Simulation summary

According to r2SCAN+rVV10, Cs3CdCl5 in I4/mcm, tetragonal has a highest phonon frequency of 288 cm-1, a highest longitudinal phonon frequency at gamma of 288 cm-1, a mean phonon frequency of 102 cm-1, a Debye temperature of the mean phonon frequency of 196 K, a widest phonon gap of 117 cm-1 and a zero point energy of 19.0 meV/atom.
In the lab, Cs2Ag2TiS4 (P42/mcm) shows an optical gap of 2.44 eV (at an unstated temperature, from optical measurements). According to r2SCAN+rVV10, Cs2Ag2TiS4 in P42/mcm, tetragonal has a calculated band gap of 1.75 eV.
At the r2SCAN level, Y4CNS2 in P-3m1, trigonal shows a mean Bader charge (Y) of 1.84 e, a mean Bader charge (C) of -2.30 e, a mean Bader charge (N) of -2.06 e and a mean Bader charge (S) of -1.49 e.
At the r2SCAN + spin-orbit coupling level, electrons in Sr2CaO3 in Fddd shows a Seebeck coefficient at 600 K (doping 1e+18 per cm³) of -612 μV/K, a Seebeck coefficient at 600 K (doping 1e+19 per cm³) of -414 μV/K, a Seebeck coefficient at 600 K (doping 1e+20 per cm³) of -222 μV/K and a Seebeck coefficient at 600 K (doping 1e+21 per cm³) of -69 μV/K.
According to r2SCAN, CuMg(SeO3)2 in C2/m has a mean phonon frequency (Cu) of 212 cm-1, a mean phonon frequency (Mg) of 292 cm-1, a mean phonon frequency (Se) of 254 cm-1 and a mean phonon frequency (O) of 447 cm-1.
At the r2SCAN level, monticellite (CaMgSiO4) shows an elastic constant (C11) of 156 GPa, an elastic constant (C12) of 80.4 GPa, an elastic constant (C13) of 61.3 GPa, an elastic constant (C22) of 189 GPa, an elastic constant (C23) of 73.5 GPa and an elastic constant (C33) of 232 GPa.
At the r2SCAN+rVV10 level, C12H10Mn2N4O10 in P21/c shows an electrons per atom (filled shells, Mn 3d) of 5.2, a band centre from the valence band top (filled shells, Mn 3d) of -1.70 eV, an electrons per atom (filled shells, C 2p) of 2.1, a band centre from the valence band top (filled shells, C 2p) of -6.69 eV, an electrons per atom (filled shells, O 2p) of 4.8 and a band centre from the valence band top (filled shells, O 2p) of -5.13 eV.
According to r2SCAN + spin-orbit coupling, p-type transport in Rb2S2 in P-62m, hexagonal has a highest power factor over relaxation time (300 K) of 16 ×10¹⁰ W/(m K² s), a highest power factor over relaxation time (600 K) of 22 ×10¹⁰ W/(m K² s) and a highest power factor over relaxation time (900 K) of 21 ×10¹⁰ W/(m K² s).
According to r2SCAN, ZrVMn4 in R3m, rhombohedral has a field gradient Vzz (Zr) of -2.64 ×10²¹ V/m², a field gradient's asymmetry (Zr) of 0.00, a quadrupole coupling size (Zr) of 11.2 MHz, a highest NQR line (Zr) of 3.36 MHz, a field gradient Vzz (V) of -0.45 ×10²¹ V/m² and a field gradient's asymmetry (V) of 0.00.
According to r2SCAN+rVV10, ZrSnTe4 in Cmc21 has a bulk modulus of 26 GPa.
According to vdW-DF3-opt2, LiCrGe2O6 in P21/c, monoclinic has an elastic constant C33 of 166 GPa, an elastic constant C44 of 56.6 GPa and an elastic constant C66 of 64.1 GPa.
At the PBEsol level, substitutional tin on the antimony site (Sn_Sb) in Sr2ZnSb2 in Ibam, orthorhombic (1 in every 12 substituted) (remark: doubtful: it relaxed to a cell whose proportions differ from the given one's by over 8%) shows a density of states within about 0.4 eV of the Fermi level of 0.239 states/eV per atom.
Experiment gives Sr2Nb2O7 (Cmc21) a refractive index of 2.06 (at 589 nm, least principal value). At the HSE06 level, Sr2Nb2O7 in C2/m, monoclinic shows an electronic permittivity of 3.08, a refractive index of 1.76, a birefringence of 0.073, a reflectance below the gap of 0.075 and an electronic polarisability of 19.2 Å³ per formula unit.
At the r2SCAN level, Mg3Rh4Sn4 in Immm, orthorhombic shows a width of hyperbolic range of 0.00 eV and a mean interband ε2 from 800 to 2500 nm of 39.
At the DSH level, ordered Sc0.625Ga0.375N in Cmmm, orthorhombic shows a calculated smallest direct gap of 1.998 eV.
According to r2SCAN+rVV10, KAuThSe3 in Cmcm, orthorhombic has an energy above hull of 7 meV/atom, a cohesive energy of 4.65 eV/atom, a density of 7.03 g/cm³ and a formation energy with spin-orbit coupling of -1.452 eV/atom.
According to r2SCAN with HSE06 band edges, Ho on Mg's site in MgBe2S3 in Cc (in the growth that favours it most) (remark: further charges may be stable) has a formation energy with Fermi level in mid gap of 1.08 eV.
At the r2SCAN level, PdAl4Si in I41/amd, tetragonal shows a field gradient Vzz (Pd) of 0.46 ×10²¹ V/m², a field gradient's asymmetry (Pd) of 0.00, a quadrupole coupling size (Pd) of 7.29 MHz, a highest NQR line (Pd) of 2.19 MHz, a field gradient Vzz (Al) of -2.40 ×10²¹ V/m² and a field gradient's asymmetry (Al) of 0.64.
According to r2SCAN, MoPt2-type VNi2 has a highest phonon frequency of 350 cm-1, a mean phonon frequency of 213 cm-1, a Debye temperature of the mean phonon frequency of 408 K, a widest phonon gap of 0 cm-1, a zero point energy of 39.6 meV/atom and an isochoric specific heat at 298 K of 0.405 J/(g K).
At the r2SCAN level, CuAgAsO3 in Pc, monoclinic (remark: doubtful) shows a mean electronic relative permittivity of 6.000 and a long-wavelength refractive index (mean over directions) of 2.450.
According to r2SCAN, LiBO2 in I-42d (at 600 K) has a lattice thermal conductivity within one 100 nm grain (a) of 11 W/(m K), a lattice thermal conductivity within one 100 nm grain (b) of 11 W/(m K) and a lattice thermal conductivity within one 100 nm grain (c) of 12 W/(m K).
At the r2SCAN+rVV10 level, amorphous La56Al44 oxide (remark: a learned potential made the glass) shows a mean Born charge (Al) of 2.65 e, a mean Born charge (La) of 3.97 e and a mean Born charge (O) of -2.26 e.
According to r2SCAN+U, Ag2FeInO4 in P-3m1, trigonal has a shear modulus of 34.3 GPa, a Young's modulus of 95.0 GPa, a Poisson ratio of 0.38, a density of 6.86 g/cm³, a hydrostatic bulk modulus of 131 GPa and a universal anisotropy index of 6.7.
At the PBEsol level, MgLa2GeO6 in R-3 (remark: without LO-TO splitting) shows a highest zone-center phonon frequency of 706 cm⁻¹.
According to HISS, Rb5NaS2Te in P4/mmm, tetragonal has an elastic constant C44 of 2.19 GPa, a highest zone-centre vibration of the computed cell of 326.9 cm⁻¹, a Poisson's ratio (Hill average) of 0.341, a longitudinal speed of sound in a polycrystal of 2.851 km/s, a transverse speed of sound in a polycrystal of 1.402 km/s and an elastic Debye temperature of 127.7 K.
At the r2SCAN level, Ge3(PO4)F3 in R3, rhombohedral (remark: has imaginary modes; without LO-TO splitting) shows a highest zone-center phonon frequency of 1033 cm⁻¹.
According to r2SCAN, ordered Ta0.4Nb0.6 in Fmmm, orthorhombic has a states at the Fermi level per eV per atom of its element (Ta 5d) of 1.11 and a states at the Fermi level per eV per atom of its element (Nb 4d) of 1.16.
At the PBEsol level, Ta4MoSi3 in I4/mcm shows a volume of 15.2 Å³ per atom.
At the HSE06 level, elpasolite K2NaLuF6 shows a calculated least direct gap of 8.39 eV, a calculated band gap with spin-orbit coupling of 8.14 eV and a calculated least direct gap with spin-orbit coupling of 8.14 eV.
At the r2SCAN level, Ta6MoFe in I4/mmm, tetragonal shows a field gradient Vzz (Mo) of -8.06 ×10²¹ V/m², a field gradient's asymmetry (Mo) of 0.00, a quadrupole coupling size (Mo) of 4.29 MHz and a highest NQR line (Mo) of 1.29 MHz.
According to r2SCAN with HSE06 band edges, the copper self-interstitial (Cu_i) in YCuSe2 in C2/m, monoclinic (in the growth environment that most promotes this defect) has a formation energy with Fermi level in mid gap of 0.75 eV.
According to r2SCAN, Mn2ZnC in P4/nmm, tetragonal has a formation energy of -0.02 eV per atom.